Compound	Space group	Case	Theory	Remark	Result	experiment
LiHf₂S₄	Fd-3m	-	r²SCAN+rVV10	-	net magnetization 0.00 μB/atom	-
Rb₂GeSb₂	Ibam	121Sb Mössbauer resonance	r²SCAN+rVV10	-	Sb isomer shift relative to InSb -0.18 mm/s; Sb Mössbauer quadrupole coupling constant e²qQ 16.68 mm/s; electric field gradient V_zz at Sb -38.0 ×10²¹ V/m²; (V_xx − V_yy)/V_zz at the Sb site 0.71	-
Co2Pt	Pnma	-	r2SCAN	-	product of resistivity and electron mean free path along the least favourable axis 12.3 ×10⁻¹⁶ Ω m²; transport spin polarisation 45 %	-
MnRhTe	F-43m	-	LDA	-	lowest zone-centre optic mode frequency (negative when imaginary) 171.7 1/cm	-
Pb2UO5	C2/c	-	r2SCAN	-	shortest U–O distance 2.03 angstrom; shortest Pb–O distance 2.38 angstrom	-
(10-11) Cu₂InGaO₄ surface	P-3m1	top layer half a layer of In, then O	r2SCAN	-	outward relaxation of surface In atoms relative to the slab center 0.17 angstrom	-
C₇H₄N₄O₃Zn	P2₁/c	-	r²SCAN + SOC	-	r²SCAN bandgap including SOC 3.77 eV	-
MgZnNiF6	P-31c	-	r²SCAN+U	-	paramagnetic Curie temperature θ_p -3.4 K	-
MgMnTi₂O₆	R3	-	r²SCAN+U	-	largest atomic magnetic moment 4.14 μB; spontaneous magnetization 0.00 T; energy of the lowest non-ferromagnetic order relative to the ferromagnetic state -3 meV per magnetic atom	-
W₂Al₃	P4/m	-	HSE06	-	enthalpy of formation 0.06 eV atom⁻¹	-
wakefieldite (yttrium orthovanadate)	-	Cl at the O position	r²SCAN with HSE06 band edges	further charges may be stable	ZPL (h⁺ capture at q = 0) 3.25 eV; E_rel (h⁺ capture at q = 0) 0.95 eV; average phonon energy for hole capture in charge state 0 77 meV; S (Huang–Rhys, lower bound) for h⁺ capture at q = 0 12.4; ΔE_b (classical, nonradiative hole capture, q = 0) 1.38 eV; E_em (radiative h⁺ capture, initial charge 0) 2.29 eV	-
MgHg2Te3	Cc	(010) surface, 20.6 Å film	optB86b-vdW	doubtful: it includes the strain energy of another functional's geometry	surface energy γ 0.36 J m⁻²	-
Sr₂CN₂Cl₂	P-3m1	-	PET-MAD-S 1.6 (machine-learned potential)	-	lowest zone-centre optic mode frequency (negative when imaginary) 30.95 1/cm	-
trichromium silicide	Pm-3n	-	r²SCANh	-	bulk modulus 101 GPa	-
CeErTe₃	Cmcm	-	r²SCAN+rVV10	4f levels left out	energy above the ground-state hull 7 meV per atom; crystal density 7.02 g/cm³; total magnetic moment without the Er 4f contribution 0.00 μB per formula unit	-
LaPdAgGe2	I-4m2	-	r2SCAN	-	interband ε_2 at 3 eV 10; interband ε_2 at 5 eV 9.2	-
In₂Al₅GaTeSe₃S₄	Cm	-	rVV10	-	ΔH_mix relative to In₂Al₅GaTe₄S₄ (Cm) and In₂Al₅GaSe₄S₄ (Cm) 0.590 meV per atom	-
C2/m Al₂O₃(100)/P6₃/mmc MoSe₂(0001) junction	-	-	r²SCAN+rVV10 with HSE06 band edges	-	VBO (Al₂O₃ relative to MoSe₂) -2.45 eV; CBO (Al₂O₃ relative to MoSe₂) 2.79 eV	-
anti-CdCl2-type Cs2O	R-3m	-	r²SCAN+rVV10	-	bulk/shear modulus ratio 2.29; longitudinal acoustic velocity 2.16 km s⁻¹; shear wave velocity 1.13 km s⁻¹; average acoustic velocity 1.27 km s⁻¹; Debye temperature 119 K; minimum phonon thermal conductivity 0.25 W/mK	-
CaAg₃F₆	Cmmm	-	r²SCAN shifted to the HSE06 gap	-	computed absorption edge offset above E_g 0.00 eV; E_onset (direct absorption, α = 10/μm) 1.65 eV; photovoltaic efficiency limit of a 0.5 μm film from direct optical transitions 29.1 %	-
Cs₁₀AlO₅	Pnnm	-	r²SCAN+rVV10	-	electric field gradient V_zz at Al 0.27 ×10²¹ V/m²; (V_xx − V_yy)/V_zz at the Al site 0.96; abs(C_Q) for Al 0.947 MHz; max. NQR freq. (Al) 0.252 MHz	-
RbPb₂NpCl₈	P2/m	-	r²SCAN+U	-	⟨V_Bader⟩(Rb) 27.9 Å³; ⟨V_Bader⟩(Pb) 25.7 Å³; ⟨V_Bader⟩(Np) 21.4 Å³; ⟨V_Bader⟩(Cl) 35.9 Å³	-
V₂Mn₃CoGe₂	R3m	-	r2SCAN	-	enthalpy of formation -0.18 eV atom⁻¹	-
BaNiPu₂S₄	Cmcm	-	r2SCAN	-	elastic constant C44 33.7 GPa; elastic constant C55 33.5 GPa; elastic constant C66 50.0 GPa	-
Nb₁₂WO₃₃	C2	-	r2SCAN	-	bulk modulus 170 GPa	-
TaNS	C2/m	-	PBEsol	doubtful: it relaxed to a cell whose proportions differ from the given one's by over 8%	enthalpy of formation -0.83 eV atom⁻¹	-
FeTe₃O₇Cl	P2₁/c	-	r²SCAN+U+rVV10	-	elastic constant C44 30.3 GPa; elastic constant C55 21.3 GPa; elastic constant C66 20.3 GPa; elastic constant C15 -0.1 GPa; elastic constant C25 -2.6 GPa; elastic constant C35 0.2 GPa	-
Ag₂CdP₂S₆	C2/c	-	HSE06	-	computed E_gap 2.92 eV	band gap 2.49 eV (298 K, diffuse reflectance)
Co-B glass (27 at.% B, balance Co)	-	-	r2SCAN	a learned potential made the glass	volumetric mass density 8.17 g/cm³	-
inverse perovskite Sc₃InN	-	-	r2SCAN	-	shear modulus 89 GPa; Young's modulus E 212 GPa	-
Ti₃MoSi₂	Cmmm	-	r2SCAN	-	unit-cell parameter a 4.132 angstrom; lattice parameter b 12.41 angstrom; unit-cell parameter c 3.486 angstrom; crystal density 5.493 g/cm³; mean nearest-neighbour distance 2.650 angstrom	-
half-Heusler TiNiSn	F-43m	-	r2SCAN	-	one-dimensional r.m.s. amplitude of vibration of titanium atoms at 0 K 0.041 angstrom; one-dimensional r.m.s. amplitude of vibration of nickel atoms at 0 K 0.039 angstrom; one-dimensional r.m.s. amplitude of vibration of tin atoms at 0 K 0.033 angstrom	-